First-principles data

compound	space group	system	theory	result	lab value
HfZr$_3$O	Pm$\bar{3}$m	-	PET-OMAD-S (machine-learned potential)	lowest zone-center optical phonon frequency (negative if imaginary) 125.2 cm⁻¹; linear CTE α$_{avg}$ (300 K) 7.191 ×10⁻⁶ K⁻¹; macroscopic Grüneisen parameter at 300 K 1.289; heat capacity at constant pressure (300 K) 114.10 J/(mol K); 298.15 K entropy 163.15 J/(mol K)	-
CuTlSe2	P-4m2	-	DFT-PBEsol	lowest zone-center optical phonon frequency (negative if imaginary) 42.53 cm⁻¹; linear CTE α$_{avg}$ (300 K) 7.096 ×10⁻⁶ K⁻¹; macroscopic Grüneisen parameter at 300 K 0.750; heat capacity at constant pressure (300 K) 96.76 J/(mol K); 298.15 K entropy 171.52 J/(mol K)	CuTlSe2 (I-42d): standard entropy 180 J/(mol K) (at 298 K, by electromotive force measurements)
LaInTe$_2$	Amm2	-	DFT-PBEsol	lowest zone-center optical phonon frequency (negative if imaginary) 25.58 cm⁻¹; linear CTE α$_{avg}$ (300 K) 14.86 ×10⁻⁶ K⁻¹; macroscopic Grüneisen parameter at 300 K 1.748; heat capacity at constant pressure (300 K) 100.08 J/(mol K); 298.15 K entropy 185.08 J/(mol K)	-
Sc$_7$In	Fm$\bar{3}$m	-	DFT-r2SCAN	lowest zone-center optical phonon frequency (negative if imaginary) 83.18 cm⁻¹; linear CTE α$_{avg}$ (300 K) 10.02 ×10⁻⁶ K⁻¹; macroscopic Grüneisen parameter at 300 K 1.037; heat capacity at constant pressure (300 K) 200.00 J/(mol K); 298.15 K entropy 290.96 J/(mol K)	-
TiWRu$_6$	P4/mmm	-	PET-OMAD-S (machine-learned potential)	lowest zone-center optical phonon frequency (negative if imaginary) 115.7 cm⁻¹; linear CTE α$_{avg}$ (300 K) 8.277 ×10⁻⁶ K⁻¹; macroscopic Grüneisen parameter at 300 K 2.442; heat capacity at constant pressure (300 K) 192.40 J/(mol K); 298.15 K entropy 262.00 J/(mol K)	-
magnesium indium selenide (MgIn$_2$Se$_4$)	P$\bar{4}$2m	-	DFT-r2SCAN	lowest zone-center optical phonon frequency (negative if imaginary) 56.74 cm⁻¹; linear CTE α$_{avg}$ (300 K) 7.277 ×10⁻⁶ K⁻¹; macroscopic Grüneisen parameter at 300 K 0.551; heat capacity at constant pressure (300 K) 166.04 J/(mol K); 298.15 K entropy 269.85 J/(mol K)	-
LaIrAl$_6$	P4/mmm	-	DFT-PBEsol	lowest zone-center optical phonon frequency (negative if imaginary) 74.90 cm⁻¹; linear CTE α$_{avg}$ (300 K) 9.663 ×10⁻⁶ K⁻¹; macroscopic Grüneisen parameter at 300 K 1.430; heat capacity at constant pressure (300 K) 183.20 J/(mol K); 298.15 K entropy 226.16 J/(mol K)	-
Mg$_2$CuGaS$_4$	I$\bar{4}$2m	-	DFT-PBEsol	lowest zone-center optical phonon frequency (negative if imaginary) 87.81 cm⁻¹; relative permittivity ε$_r$ (electronic contribution, averaged over directions) 5.918; linear CTE α$_{avg}$ (300 K) 5.664 ×10⁻⁶ K⁻¹; macroscopic Grüneisen parameter at 300 K 0.662; heat capacity at constant pressure (300 K) 177.76 J/(mol K); 298.15 K entropy 225.28 J/(mol K)	-
half-Heusler LuNiSb	F$\bar{4}$3m	at 2 GPa	DFT-PBEsol	lowest zone-center optical phonon frequency (negative if imaginary) 166.2 cm⁻¹; linear CTE α$_{avg}$ (300 K) 9.434 ×10⁻⁶ K⁻¹; macroscopic Grüneisen parameter at 300 K 1.615; heat capacity at constant pressure (300 K) 72.36 J/(mol K); 298.15 K entropy 104.94 J/(mol K)	-
Cu$_2$As	Fm$\bar{3}$m	-	DFT-PBEsol	lowest zone-center optical phonon frequency (negative if imaginary) 135.4 cm⁻¹; heat capacity at constant pressure (300 K) 74.52 J/(mol K); 298.15 K entropy 117.33 J/(mol K)	-
BaSrAg2Sb2	P-3m1	-	DFT-PBEsol	lowest zone-center optical phonon frequency (negative if imaginary) 42.68 cm⁻¹; linear CTE α$_{avg}$ (300 K) 13.98 ×10⁻⁶ K⁻¹; basal-plane linear expansion coefficient α$_⊥$ at 300 K 13.87 ×10⁻⁶ K⁻¹; α$_c$ at 300 K 14.22 ×10⁻⁶ K⁻¹; macroscopic Grüneisen parameter at 300 K 1.275; heat capacity at constant pressure (300 K) 148.98 J/(mol K)	-
Mg$_3$S$_2$Se	Immm	-	PET-OMAD-S (machine-learned potential)	lowest zone-center optical phonon frequency (negative if imaginary) 116.1 cm⁻¹; linear CTE α$_{avg}$ (300 K) 13.91 ×10⁻⁶ K⁻¹; macroscopic Grüneisen parameter at 300 K 1.460; heat capacity at constant pressure (300 K) 140.40 J/(mol K); 298.15 K entropy 172.56 J/(mol K)	-